First-principles data

Q: What does HSE06 give for ordered PbSnMg0.5Cd0.5S3 [No. 5]?
A: The computed smallest direct gap is 1.102 eV.

Task: estimate the vdW-DF2 result for Sr3PbSe4 [P4/mmm] (+0.5% biaxial strain in the (001) plane).
Answer: computed smallest direct gap 1.487 eV

Task: estimate the B1WC result for ordered GeSe0.5Te0.5 [No. 31] (ε_biax = +2.4% in the (010) plane, all other strains zero).
Answer: computed smallest direct gap 1.265 eV

Task: estimate the B1WC result for AgAuZnSiS4 [No. 82].
Answer: computed smallest direct gap 1.879 eV

Task: estimate the r2SCAN+D3(BJ) result for the (001) surface of Hf2TiO6 [No. 136] (d_slab = 14.0 Å).
Answer: computed smallest direct gap 3.062 eV

Q: What does r2SCAN give for Ag2CdGeS4 [No. 82] ((001) plane strained biaxially by +1.5%)?
A: The computed smallest direct gap is 1.253 eV.
Experimentally, unstrained Ag2CdGeS4 (Pna21) has a band gap of 2.32 eV (UV/vis/NIR diffuse reflectance).

Task: estimate the PBEsol+D3 result for KInTe2 [No. 140].
Answer: computed smallest direct gap 1.235 eV

Q: What does HSE06 give for post-perovskite magnesium metasilicate ((001) plane strained biaxially by -3%)?
A: The computed smallest direct gap is 7.699 eV, the median energy of the optical transitions is 16.35 eV, the energy relative to the unstrained cell is 27.35 meV/atom and the mean in-plane stress, positive in tension is -18.70 GPa.
In experiments on unstrained MgSiO3 (enstatite, Pbca), the band gap is 8.8 eV (300 K, normal-incidence specular reflectance).